Computed values

When MnCoGa (I4mm) is calculated with r2SCAN, the magnetization is 1.52 T and the Fermi-level spin polarization is 100 %.

We ran r2SCAN on BaNi5As2 (Immm) and found that its magnetization is 0.096 T and its Fermi-level spin polarization is -10 %.

We ran r2SCAN on Y2MgRu3 (P63/mmc) and found that its magnetization is 0.21 T and its Fermi-level spin polarization is 11 %.

We ran r²SCAN+U+rVV10 on Rb3NaNi2Cl9 (P-3m1) and found that its magnetization is 0.097 T and its Fermi-level spin polarization is 80 %.

We ran r2SCAN on Sc2Co3In9 (Cmcm) and found that its magnetization is 0.013 T and its Fermi-level spin polarization is -11 %.

We ran r²SCAN+rVV10 on Y4BBr6 (C2/c) and found that its magnetization is 0.012 T and its Fermi-level spin polarization is -8 %.

We ran r2SCAN on MnFeZn2 (Cmmm) and found that its magnetization is 1.30 T and its Fermi-level spin polarization is -55 %.

We ran r2SCAN on CeAg2Ge2 (I4/mmm) and found that its magnetization is 0.11 T and its Fermi-level spin polarization is 19 %. Experimentally, CeAg2Ge2 (I4/mmm) has a saturation moment per atom of 0.32 μB (in a saturating field, along a, 2 K, SQUID magnetisation at 70 kOe along [100]).

We ran r2SCAN on NiRh4ZnIn2 (P4/mmm) and found that its magnetization is 0.23 T and its Fermi-level spin polarization is -60 %.

When NbFe4Ag (F-43m) is calculated with r2SCAN, the magnetization is 1.19 T and the Fermi-level spin polarization is -61 %.

We ran r2SCAN on V2Ru3Ge (Cmmm) and found that its magnetization is 0.10 T and its Fermi-level spin polarization is 72 %.

When Rb2RuTa3O12 (R-3m) is calculated with r2SCAN, the magnetization is 0.042 T.

We ran r²SCAN+U on Li2UBr6 (C2/m) and found that its magnetization is 0.086 T.

When Pa2Pu3ZrN6 (C2/m) is calculated with r2SCAN, the magnetization is 1.03 T and the Fermi-level spin polarization is -49 %.

We ran r2SCAN on K4BaPu3O12 (Im-3m) and found that its magnetization is 0.21 T.

When Ra2AmSnO6 (Fm-3m) is calculated with r2SCAN, the magnetization is 0.37 T.